| crystal | symmetry | functional | result | measured |
|---|---|---|---|---|
| Y3Mg2Ir3Zn | #38 | r2SCAN meta-GGA | shear modulus μ 41.6 GPa; elastic modulus 110 GPa; Poisson's ratio 0.33; mass per unit volume 8.88 g/cm³; bulk modulus −V(∂P/∂V) 105 GPa; A_U 0.34 | - |
| CaLaAgIn | #216 | r2SCAN meta-GGA | shear modulus μ 18.1 GPa; elastic modulus 48.3 GPa; Poisson's ratio 0.33; mass per unit volume 5.89 g/cm³; bulk modulus −V(∂P/∂V) 47.5 GPa; A_U 2.5 | - |
| TmMn4Al8 | #139 | r2SCAN meta-GGA | shear modulus μ 84.7 GPa; elastic modulus 197 GPa; Poisson's ratio 0.16; mass per unit volume 5.05 g/cm³; bulk modulus −V(∂P/∂V) 97.5 GPa; A_U 0.10 | - |
| MnPt4Zn3 | #139 | r2SCAN meta-GGA | shear modulus μ 71.8 GPa; elastic modulus 191 GPa; Poisson's ratio 0.33; mass per unit volume 14.9 g/cm³; bulk modulus −V(∂P/∂V) 190 GPa; A_U 0.73 | - |
| MnAuO3 | #11 | r²SCAN+U | shear modulus μ 41.8 GPa; elastic modulus 108 GPa; Poisson's ratio 0.29; mass per unit volume 7.65 g/cm³; bulk modulus −V(∂P/∂V) 75.9 GPa; A_U 5.4 | - |
| BiMg2O2(PO4) | #62 | r2SCAN meta-GGA | shear modulus μ 51.7 GPa; elastic modulus 132 GPa; Poisson's ratio 0.28; mass per unit volume 5.20 g/cm³; bulk modulus −V(∂P/∂V) 94.7 GPa; A_U 0.85 | - |
| Ti2VCu | P4/mmm | r2SCAN meta-GGA | shear modulus μ 47.6 GPa; elastic modulus 127 GPa; Poisson's ratio 0.33; mass per unit volume 5.77 g/cm³; bulk modulus −V(∂P/∂V) 127 GPa; A_U 1.2 | - |
| strontium iodide | #61 | r²SCAN+rVV10 | shear modulus μ 10 GPa; elastic modulus 26 GPa | - |
| Ba8As3P2 | #10 | r²SCAN+rVV10 | shear modulus μ 8.6 GPa; elastic modulus 22.8 GPa; Poisson's ratio 0.32; mass per unit volume 4.29 g/cm³; bulk modulus −V(∂P/∂V) 20.6 GPa; A_U 3.0 | - |
| Y4IrCu3 | #25 | r2SCAN meta-GGA | shear modulus μ 25.2 GPa; elastic modulus 68.5 GPa; Poisson's ratio 0.36; mass per unit volume 7.12 g/cm³; bulk modulus −V(∂P/∂V) 79.7 GPa; A_U 0.32 | - |
| Sr4Ag2N | #139 | r2SCAN meta-GGA | shear modulus μ 15.6 GPa; elastic modulus 40.4 GPa; Poisson's ratio 0.30; mass per unit volume 4.48 g/cm³; bulk modulus −V(∂P/∂V) 33.1 GPa; A_U 0.67 | - |
| SrMg2Au2Sn2 | R-3m | r2SCAN meta-GGA | shear modulus μ 25.9 GPa; elastic modulus 67.3 GPa; Poisson's ratio 0.30; mass per unit volume 7.62 g/cm³; bulk modulus −V(∂P/∂V) 53.2 GPa; A_U 4.0 | - |
| Sr2ZnO3 | #15 | r2SCAN meta-GGA | shear modulus μ 46.1 GPa; elastic modulus 118 GPa; Poisson's ratio 0.28; mass per unit volume 5.30 g/cm³; bulk modulus −V(∂P/∂V) 84.7 GPa; A_U 0.99 | - |
| CrCo4Ni | P4/mmm | r2SCAN meta-GGA | shear modulus μ 99.6 GPa; elastic modulus 259 GPa; Poisson's ratio 0.30; mass per unit volume 8.88 g/cm³; bulk modulus −V(∂P/∂V) 216 GPa; A_U 2.0 | - |
| C9H9CuNO2S | P-1 | r²SCAN+rVV10 | shear modulus μ 5.4 GPa; elastic modulus 14.3 GPa; Poisson's ratio 0.33; mass per unit volume 1.94 g/cm³; bulk modulus −V(∂P/∂V) 13.5 GPa; A_U 3.4 | - |
| Pr2Ti2O7 | Fd-3m | r2SCAN meta-GGA | shear modulus μ 100 GPa; elastic modulus 257 GPa | - |
| Zr5N6 | #12 | r2SCAN meta-GGA | shear modulus μ 147 GPa; elastic modulus 360 GPa; Poisson's ratio 0.23; mass per unit volume 6.33 g/cm³; bulk modulus −V(∂P/∂V) 219 GPa; A_U 0.03 | - |
| NdMgNi4H7 | #216 | r2SCAN meta-GGA | shear modulus μ 34.1 GPa; elastic modulus 93.3 GPa; Poisson's ratio 0.37; mass per unit volume 6.13 g/cm³; bulk modulus −V(∂P/∂V) 117 GPa; A_U 0.00 | - |
| Sn2AsSe | #166 | r²SCAN+rVV10 | shear modulus μ 21.0 GPa; elastic modulus 56.8 GPa; Poisson's ratio 0.35; mass per unit volume 6.54 g/cm³; bulk modulus −V(∂P/∂V) 65.0 GPa; A_U 0.35 | - |
| Pd2Pt3Cu3 | #12 | r2SCAN meta-GGA | shear modulus μ 60.4 GPa; elastic modulus 165 GPa; Poisson's ratio 0.37; mass per unit volume 14.7 g/cm³; bulk modulus −V(∂P/∂V) 203 GPa; A_U 1.1 | - |
| tetraphosphorus hexasulfide | #11 | r²SCAN+D4 | shear modulus μ 7 GPa; elastic modulus 17 GPa | - |
| strontium magnesium molybdate | #225 | r2SCAN meta-GGA | shear modulus μ 91.1 GPa; elastic modulus 226 GPa; Poisson's ratio 0.24; mass per unit volume 5.28 g/cm³; bulk modulus −V(∂P/∂V) 144 GPa; A_U 0.01 | - |
| YMgZn | #189 | r2SCAN meta-GGA | shear modulus μ 27.8 GPa; elastic modulus 72.1 GPa; Poisson's ratio 0.30; mass per unit volume 4.37 g/cm³; bulk modulus −V(∂P/∂V) 58.7 GPa; A_U 4.5 | - |
| ScZrAs2 | #141 | r2SCAN meta-GGA | shear modulus μ 68 GPa; elastic modulus 169 GPa | - |
| YSiF7 | #4 | r2SCAN meta-GGA | shear modulus μ 44.3 GPa; elastic modulus 111 GPa; Poisson's ratio 0.25; mass per unit volume 3.74 g/cm³; bulk modulus −V(∂P/∂V) 67.6 GPa; A_U 1.9 | - |
| Na3Li3V2F12 | #167 | r²SCAN+U | shear modulus μ 24.2 GPa; elastic modulus 62.1 GPa; Poisson's ratio 0.28; mass per unit volume 2.98 g/cm³; bulk modulus −V(∂P/∂V) 47.9 GPa; A_U 0.00 | Na3Li3V2F12 (garnet, Ia-3d): density = 2.93 g/cm³ (powder, experimental density, not X-ray) |
| rock-salt SnSe | Fm-3m | r²SCAN+rVV10 | shear modulus μ 32.9 GPa; elastic modulus 82.5 GPa; Poisson's ratio 0.25; mass per unit volume 6.13 g/cm³; bulk modulus −V(∂P/∂V) 56.1 GPa; A_U 2.1 | SnSe (Pnma): density = 6.179 g/cm³; SnSe (alpha-SnSe, GeS type, orthorhombic Pnma): bulk modulus = 31.1 GPa (synchrotron powder XRD in DAC); SnSe (α, Pnma): shear modulus = 16 GPa, Young's modulus = 39 GPa, Poisson's ratio = 0.22 |
| FeSiO3 | C2/c | r²SCAN+U | shear modulus μ 39.8 GPa; elastic modulus 103 GPa; Poisson's ratio 0.29; mass per unit volume 3.93 g/cm³; bulk modulus −V(∂P/∂V) 53.9 GPa; A_U 4.8 | bulk modulus = 113 GPa (clinoferrosilite, C2/c, single crystal, isothermal, third-order Birch-Murnaghan fit, high-pressure phase extrapolated to zero pressure, high-pressure single-crystal XRD); FeSiO3 (Pbca): Poisson's ratio = 0.28 (295 K, Voigt-Reuss-Hill average of measured elastic constants); FeSiO3 (ferrosilite, Pbca): shear modulus = 52 GPa (298 K, Voigt-Reuss-Hill average); FeSiO3 (orthoferrosilite, Pbca): density = 3.99 g/cm³ (298 K) |
| Pd2In2Sn | #59 | r2SCAN meta-GGA | shear modulus μ 32.6 GPa; elastic modulus 88.3 GPa; Poisson's ratio 0.35; mass per unit volume 9.16 g/cm³; bulk modulus −V(∂P/∂V) 99.8 GPa; A_U 0.17 | - |
| BaSrW2O8 | #119 | r2SCAN meta-GGA | shear modulus μ 17.6 GPa; elastic modulus 48.2 GPa; Poisson's ratio 0.37; mass per unit volume 5.50 g/cm³; bulk modulus −V(∂P/∂V) 60.5 GPa; A_U 9.1 | - |
| NbO-type molybdenum mononitride | - | r2SCAN meta-GGA | shear modulus μ 208 GPa; elastic modulus 516 GPa; Poisson's ratio 0.24; mass per unit volume 7.98 g/cm³; bulk modulus −V(∂P/∂V) 333 GPa; A_U 0.57 | MoN (P63mc): shear modulus = 190 GPa (ultrasonic sound velocities); MoN (hexagonal delta, P63mc): bulk modulus = 335 GPa (powder, synchrotron XRD in diamond-anvil cell); MoN (hexagonal): density = 9.18 g/cm³ (theoretical (full) density) |
| SrGaAsO | #63 | r²SCAN+rVV10 | shear modulus μ 47 GPa; elastic modulus 112 GPa | - |